Simulation summary

At the MS0 level, copper oxide (Cu2O) (No. 224) (+1.5% uniaxial strain along [110]) shows a volume of 13 Å³ per atom. When unstrained Cu2O (Pn-3m) is measured, the volume is 12.97 Å³/atom (diffraction).
According to PBEsol, copper zinc gallium sulfide (Cu2ZnGa2S5) (No. 8) has a volume of 18 Å³ per atom.
According to PBEsol, chalcopyrite AgGaSe2 (+1.6% uniaxial strain along [110]) has a volume of 24 Å³ per atom. Experiment gives unstrained AgGaSe2 (I-42d) a volume of 24.42 Å³/atom (diffraction).
According to r2SCAN+rVV10, Mg2CrBi intermetallic (No. 164) has a volume of 23 Å³ per atom.
At the r2SCAN level, K2VO2F3 (No. 62) shows a volume of 15 Å³ per atom. Measurements on it find a volume of 14.84 Å³/atom (diffraction).
At the r2SCAN level, W6SnPb intermetallic (No. 200) shows a volume of 17 Å³ per atom.
According to r2SCAN+SOC, SnSi4Ge2C (No. 6) (+1% biaxial strain in the (001) plane) has a volume of 20 Å³ per atom.
According to PET-MAD-S 1.6+D3(BJ) (machine-learned potential), W4S3Se5 (No. 6) has a volume of 20 Å³ per atom.
According to r2SCAN, Cu3Ag3In2 intermetallic (No. 166) (-3% biaxial strain in the (10-10) plane) has a volume of 16 Å³ per atom.
According to r2SCAN, Zr4Mo3 intermetallic (No. 12) has a volume of 19 Å³ per atom.
At the r2SCAN+rVV10 level, K3OBr (No. 221) shows a volume of 27 Å³ per atom.
According to r2SCAN, Ba2AcPt (P4/nmm) has a volume of 48 Å³ per atom.